First-principles data

r2SCAN gives rhombohedral LiAcSe2 (R-3m, no. 166) a calculated density of 5.78 g/cm^3, a decomposition energy ΔEd (compound minus competing phases) of 76 meV per atom and a cohesive energy (E_coh) of 4.49 eV/atom.
r2SCAN gives SrRe2P2 (I4/mmm) a ΔHf of -0.57 eV/atom.
SevenNet-l3i5 (machine-learned potential) gives HfNbC2 (P-3m1) a V/N of 12.6 Å^3/atom.
r2SCAN predicts that tetragonal SrMgGa (P4/nmm, no. 129) has a V/N of 27.7 Å^3/atom.
r2SCAN predicts that monoclinic Na2LiB3O6 (C2/c, no. 15) has a high-frequency relative permittivity of 2.43, a lowest optic-mode frequency ω_opt,min of 82 1/cm, an ω_max(Γ) with LO–TO splitting of 1589 1/cm and a dielectric factor 1/ε∞ − 1/ε0 in the Fröhlich coupling of 0.268.
PBEsol predicts that trigonal Cd3Se2Te (P-3m1, no. 164) has a K0 of 66 GPa.
r2SCAN predicts that orthorhombic NaSr2SbO (Pmma, no. 51) has a magnetic moment of 0.00 Bohr magnetons per atom.
GW (G₀W₀@PBE) predicts that tetragonal InBN2 (P-4m2, no. 115) has a calculated Eg (direct) of 1.544 eV.
PBE gives tetragonal ScTiGe (P4/nmm, no. 129) a calculated density of 4.90 g/cm^3, a decomposition energy ΔEd (compound minus competing phases) of -22 meV per atom, a cohesive energy (E_coh) of 5.10 eV/atom and a DOS at EF of 0.79 per eV per atom.
BEEF-vdW predicts that orthorhombic LaYTe3 (Cmcm, no. 63) has a calculated density of 5.84 g/cm^3.
PBE+D3(BJ) predicts that a sheet of TaWS4 (Cm) (1 layer) has an energy of cleavage of 0.60 J m⁻².
PBEsol+DMFT at 600 K, paramagnetic gives orthorhombic LiFeRuO4 (Imma, no. 74) (double counting: following, kelvin: 600) a largest long-lived local moment of the paramagnet along a single axis from dynamical mean-field theory of 4.6 Bohr magnetons and a largest equal-time local moment along one axis in DMFT of 4.68 Bohr magnetons.
r2SCAN+SOC predicts that tetragonal RuPdSi2 (P4/mmm, no. 123) has an electronic density of states near the Fermi level (within about 0.2 eV) of 0.391 states/eV per atom, a mean carrier speed at the Fermi energy of 5.522 10⁵ m/s, a Voigt–Reuss–Hill shear modulus of 52.37 GPa, a Hill Young's modulus EH of 145.0 GPa, a C11 of 326.1 GPa and a C12 of 144.7 GPa.
PBEsol+D3(BJ) gives wurtzite GeC (P63mc, no. 186) (+1% (0001) biaxial strain) a calculated Eg (direct) of 2.873 eV.
PBE gives cubic OsBe (Pm-3m, no. 221) a calculated density of 15.05 g/cm^3, a cohesive energy (E_coh) of 6.09 eV/atom and a DOS at EF of 0.76 per eV per atom.
r2SCAN+rVV10 gives triclinic Si4(OH)5F11 (P1, no. 1) a calculated density of 3.27 g/cm^3 and a cohesive energy (E_coh) of 4.85 eV/atom.
PBE+D3(BJ) gives a 2D sheet of monoclinic BiSbTe3 (C2/m, no. 12) (layer number N = 1) an energy of cleavage of 0.46 J m⁻².
r2SCAN predicts that orthorhombic WGeSi (Fdd2, no. 43) (same cell size and shape as TiGeSi) has a mean NN distance of 2.565 Å and a ⟨d⟩ from the W site to its 10 NNs of 2.730 Å.
rev-vdW-DF2 predicts that rhombohedral Hg3(SO4)S2 (R3m, no. 160) has a V/N of 23.9 Å^3/atom.
PBE+D3(BJ) gives a 2D sheet of skippenite (Bi2Se2Te) (2-layer) an energy of cleavage of 0.42 J m⁻².
HSE06 predicts that monoclinic Li2AlRhS4 (P2/c, no. 13) has a calculated minimum direct band gap of 2.85 eV.
r2SCAN gives tetragonal LiPF6 (P42/mcm, no. 132) a magnetic moment of 0.00 Bohr magnetons per atom.
r2SCAN gives CsVTeO6 (Ima2) a magnetic moment of 0.00 Bohr magnetons per atom.
r2SCAN gives tetragonal ScCo2Si2 (I4/mmm, no. 139) a color coordinate difference a* − b* of 6.
HSE06 predicts that cinnabar-type HgTe has a calculated minimum direct band gap of 1.27 eV. When HgTe (F-43m) is measured, the band gap is 0.0 eV (300 K).
r2SCAN predicts that hexagonal KCd(CO3)F (P-6c2, no. 188) has a V/N of 14.5 Å^3/atom. As measured, it has a volume of 14.43 Å³/atom (293 K, diffraction).
r2SCAN+D3(BJ) predicts that a sheet of HfZrS3Te (Cm) (3 layers) has an energy of cleavage of 0.32 J m⁻².
PBEsol predicts that wurtzite MgTe has a calculated Eg (direct) of 2.386 eV. Experiment gives it a band gap of 3.49 eV (β, wurtzite, direct).
r2SCAN predicts that β-PbO has a ΔHf of -1.22 eV/atom. As measured, it has a formation enthalpy of -52.07 kcal/mol (yellow, I).
r2SCAN+rVV10 gives tetragonal Cs2SiH2Cl4 (I4/mmm, no. 139) a calculated density of 2.89 g/cm^3, a decomposition energy ΔEd (compound minus competing phases) of 16 meV per atom and a cohesive energy (E_coh) of 3.26 eV/atom.
PBEsol0 predicts that NaI (Fm-3m) has a calculated bandgap of 5.15 eV. As measured, it has a band gap of 5.9 eV (at an uncertain temperature).
SevenNet-0 (machine-learned potential) predicts that tetragonal PdTi (P4/mmm, no. 123) has a Voigt–Reuss–Hill shear modulus of 18.15 GPa, a Hill Young's modulus EH of 52.32 GPa, a C11 of 144.9 GPa, a C12 of 138.3 GPa, a C13 of 143.1 GPa and a C33 of 245.1 GPa.